Simulation summary

Crystal  Space group  System  Functional  Remark  Bulk modulus [GPa]  measured
Bi4Si3O12  I-43d  -  optB88-vdW  -  68  -
Mn3W5  I4/mmm  keeping the Fe5Mn3 lattice  MACE-MPA-0 (machine-learned potential)  -  683  -
scheelite-type ScPO4  -  -  DFT (r2SCAN)  -  188  -
β-cristobalite AlPO4  -  -  DFT (r2SCAN)  -  129  AlPO4 (berlinite, P3121): bulk modulus = 29.3 GPa (298 K, adiabatic, constant electric field)
AlB2-type MnB2  -  -  DFT-PBEsol  not the ground state  286  bulk modulus = 169.9 GPa (powder, X-ray diffraction in a diamond anvil cell)
Al2Pt2LaCd  P-3m1  -  hybrid DFT (HSE06)  -  107  -
Pd12TaLa3  P4/mmm  -  DFT (r2SCAN)  -  135  -
Sr3CaS4  P4/mmm  -  r²SCAN+rVV10  -  56  -
Ni4MnY  F-43m  -  DFT (r2SCAN)  -  147  -
TiHf3CN3  P3m1  -  PET-OMat-S (machine-learned potential)  -  235  -
Ti4InSe8  R-3m  -  r²SCAN+rVV10  -  33  -
MnN2Se2  C2/m  -  r²SCAN+rVV10  -  17  -
β-Ga2O3  C2/m  -  hybrid DFT (HSE06)  -  181  bulk modulus = 185 GPa (β, 298 K, Voigt average of measured single-crystal stiffnesses)
Rh3LaAs  I4mm  -  DFT (r2SCAN)  -  154  -
FeCo5Ga4  P4/mmm  -  DFT (r2SCAN)  -  186  -
MgZr2Cu2  P4/mbm  -  DFT (r2SCAN)  -  106  -
Y8Ge3BiTe4  R-3m  -  r²SCAN+rVV10  -  66  -
Ga2Ni3Mg2  R-3m  -  DFT (r2SCAN)  -  105  -
YBi7Ti6O24  P1  -  DFT (r2SCAN)  -  89  -
Fe6TiSi6  P6/mmm  -  DFT (r2SCAN)  -  170  -
Sc4N  C2/c  -  DFT (r2SCAN)  -  77  -
C4H12P10S8  P-1  -  rVV10  -  16  -
Bi4Ni2Mg  Cmcm  -  r²SCAN+rVV10  -  42  -
Au2AgGe2Si3P6  I-42m  -  DFT (r2SCAN)  -  89  -
Ta3B4  Immm  -  DFT (r2SCAN)  -  309  -
Pd2CaF11  I4/mcm  -  DFT (r2SCAN)  -  59  -
Nd2Ir3Pt  R-3m  -  MACE-MPA-0 (machine-learned potential)  -  167  -
AlIn2Sc2N5  R-3m  -  DFT-PBEsol  -  206  -
Mo5V3  Im-3m  -  DFT (r2SCAN)  -  250  -
γ-WBi2O6  -  -  r²SCAN+rVV10  -  63  -
RhSn4  I41/acd  -  DFT (r2SCAN)  -  74  -
AlYCaO4  Cmcm  -  DFT (r2SCAN)  -  178  -